Computed values

In experiments on Al4CO4 (Cmc21), the volume is 12.46 Å³/atom (diffraction). Al4CO4 [Cmc21] was studied in r²SCAN, where its volume equals 12 A^3/atom.

Within r²SCAN+rVV10, CoMgSb2 [R-3m] is found to have a volume of 21 A^3/atom.

Al3ZnNb2 [R-3m] was studied in GGA-PBEsol, where its volume equals 15 A^3/atom.

CuCa2As2 [C2/m] was studied in r²SCAN, where its volume equals 22 A^3/atom.

Experiment gives unstrained W (Im-3m) a volume of 15.85 Å³/atom (diffraction). Within EAM (force field), W (under uniaxial strain of -1.5% in the [111] direction) is found to have a volume of 15 A^3/atom.

Mg2C [Fm-3m] (-1.5% biaxial strain in the (001) plane) was studied in r²SCAN, where its volume equals 13 A^3/atom.

Li3ClI2 [Imm2] was studied in SCAN+rVV10, where its volume equals 27 A^3/atom.

Mo2Ra3O6N2 [R-3m] was studied in r²SCAN, where its volume equals 18 A^3/atom.